TeF4 (space group P212121) by r2SCAN+rVV10 -> elastic constant (C11) 30.0 GPa, elastic constant (C12) 21.4 GPa, elastic constant (C13) 3.8 GPa, elastic constant (C22) 40.3 GPa, elastic constant (C23) 14.5 GPa, elastic constant (C33) 41.9 GPa
Sr3Se2S (space group Immm, no. 71) by r2SCAN+rVV10 -> shear modulus 32.5 GPa, Young's modulus 79.8 GPa, Poisson ratio 0.23, density 4.27 g/cm³, hydrostatic bulk modulus 49.0 GPa, universal anisotropy index 0.64
TiP2O6F2 (space group P-3m1, no. 164) by r2SCAN+rVV10 -> electron density of states mass 2.6 m_e, effective density of conduction states at 300 K 1.1e+20 per cm³, distance to the next conduction band 0.21 eV, hole mass 2.1 m_e, hole density of states mass 3.7 m_e, effective density of valence states at 300 K 1.8e+20 per cm³
Ag(111) bonded to spinel-structured MgGa2O4(001) by r2SCAN+rVV10 -> spacing 2.63 Å
CsSnI2Br (space group Pmmm, no. 47) by PBEsol+D3(BJ) (remark: doubtful) -> mean electron effective mass 0.21 electron masses
C9H7CrNO3 (space group P-1) by r2SCAN+rVV10 -> electrons per atom (filled shells, C 2p) 2.6, band centre from the valence band top (filled shells, C 2p) -5.76 eV, electrons per atom (filled shells, O 2p) 4.5, band centre from the valence band top (filled shells, O 2p) -6.06 eV
Ba3Ga2O6 (space group I4/mmm, no. 139) by r2SCAN shifted to the HSE06 gap -> calculated onset above band gap 0.52 eV, onset of direct absorption at 10 per μm 4.27 eV, direct absorption at 589 nm 0.00 per μm, efficiency of an ideal solar cell 0.5 μm thick by direct absorption 4.1 %
TiAl2/AlN(10-10) contact by r2SCAN with HSE06 band edges (remark: this method failed its lab check) -> electron barrier 2.31 eV, hole barrier 3.30 eV
RbK2InAs2 (space group Cmce, no. 64) by r2SCAN+rVV10 -> calculated band gap 0.8 eV
Sc3Ni4Zn2 (space group C2/m, no. 12), on the lattice of Sc3Pd4Zn2 by r2SCAN -> elastic Debye temperature 271.1 K
Bi4SiTe7 (space group P-3m1) by r2SCAN+rVV10 -> gap slope with pressure -140 meV/GPa, calculated gap slope with log volume 4.14 eV, calculated least direct gap slope with log volume 4.19 eV, hydrostatic bulk modulus 29.5 GPa
YAgAl3 (space group I-4m2, no. 119) by r2SCAN -> elastic constant (C11) 136 GPa, elastic constant (C12) 49.2 GPa, elastic constant (C13) 58.9 GPa, elastic constant (C33) 163 GPa, elastic constant (C44) 57.5 GPa, elastic constant (C66) 49.8 GPa
Fe2V4O13 (space group P21/c) by HSE06 -> sizes of the largest moments within atomic spheres (Fe) 4.04 μB
CsTi6W6N15 (space group P-31m, no. 162) by r2SCAN -> density 8.38 g/cm³, cohesive energy 6.35 eV/atom, states at Fermi level 0.25 per eV per atom
HfFeIr2Co2Ga2 (space group P-4m2, no. 115), neutral hafnium vacancy (V_{Hf}), 32-atom cell, from the pure elements by r2SCAN (remark: doubtful: it includes the strain energy of another functional's geometry) -> formation energy 2.8 eV
Nb2P5 (space group Pnma, no. 62) by r2SCAN -> resistivity times mean free path along worst axis 26.9 ×10⁻¹⁶ Ω m²
Mg3Au2In (space group P4/mmm, no. 123) by r2SCAN (remark: metallic, and in good metals electrons carry most of the heat) -> electronic thermal conductivity by Wiedemann Franz at 300 K 95 W/(m K), bulk over shear modulus 3.27, longitudinal sound speed 3.34 km/s, transverse sound speed 1.56 km/s, mean sound speed 1.76 km/s, Debye temperature 195 K, minimum lattice thermal conductivity 0.50 W/(m K)
V2CoNiSi2 (space group P-4m2, no. 115) by PBEsol -> lattice constant a 3.817 Å, lattice constant c 5.401 Å, density 5.818 g/cm³, mean distance to the nearest neighbour 2.321 Å, shortest distance from Co to its first shell of neighbours 2.311 Å, longest distance from Co to its first shell of neighbours 2.346 Å
AgCd3Cl8 (space group C2/m, no. 12) by r2SCAN+rVV10 -> hole density of states mass 2.9 m_e, effective density of valence states at 300 K 1.3e+20 per cm³, distance to the next valence band of its spin 0.19 eV
K2PO3F (space group Pnma) by r2SCAN -> electron mass (along a) 0.48 m_e, electron mass (along c) 0.57 m_e, electron mass (along b) 0.57 m_e
Nb3ZnIn2 (space group P4/mmm, no. 123) by PBEsol -> formation energy 0.0 eV per atom
CoRuSe2 (space group P-4m2, no. 115) by r2SCAN+rVV10 -> mean Bader basin volume (Co) 12.0 Å³, mean Bader basin volume (Ru) 16.7 Å³, mean Bader basin volume (Se) 23.7 Å³
Cd2TeSe (space group P-4m2, no. 115) by r2SCAN and r2SCAN+rVV10 -> electronic permittivity 7.11, ionic permittivity 3.25, refractive index 2.67, birefringence 0.003, reflectance below the gap 0.207, electronic polarisability 20.1 Å³ per formula unit
triclinic In4Sn3O12(001)/rhombohedral MgPdF6(0001) junction by r2SCAN+rVV10 with HSE06 band edges -> valence offset (film less substrate) 0.902 eV, conduction offset (film less substrate) -0.555 eV
Ra2MnPaO6 (space group I4/mmm) by r2SCAN+U -> electrons per atom (filled shells, O 2p) 5.0, band centre from the valence band top (filled shells, O 2p) -2.61 eV
Ba7Cl2F12 (space group P-6, no. 174), at 300 K by r2SCAN -> cubic forces at classical thermal displacements percent of harmonic 21, four phonon percent of heat carrying phonons scattering 16, tunnelling percent of conductivity 29
Li4Al3Cr3Sb2O16 (space group Cm), (001) surface by r2SCAN+U (remark: may be polar) -> surface energy 1.6 J/m²
LaSc5Mg4 (space group P4/mmm, no. 123) by r2SCAN -> formation energy 0.0 eV per atom
trigonal NiTe2(0001)/hexagonal WSe2(0001) interface by r2SCAN+rVV10 with HSE06 band edges (remark: this method failed a lab check: a barrier's change between two metals on one substrate) -> electron barrier 0.88 eV, hole barrier 0.53 eV
Ca4Sb2O (space group P21/m) by r2SCAN+rVV10 -> energy above hull 120 meV/atom, cohesive energy 4.23 eV/atom, density 3.61 g/cm³, formation energy with spin-orbit coupling -1.761 eV/atom
Mo4Ir5Zn (space group P4/mmm, no. 123) by r2SCAN (remark: metallic, and in good metals electrons carry most of the heat) -> bulk over shear modulus 1.81, longitudinal sound speed 5.70 km/s, transverse sound speed 3.22 km/s, mean sound speed 3.58 km/s, Debye temperature 436 K, minimum lattice thermal conductivity 1.1 W/(m K)
LiTi2O4 (space group P2/m, no. 10) by r2SCAN+U (remark: One compound that might be among its lowest competing phases, Li5Ti12O24 (from the Materials Project, space group P3m1, with 123 atoms in its primitive cell), went uncalculated, so the energy above the hull may be too low) -> energy above hull 2 meV/atom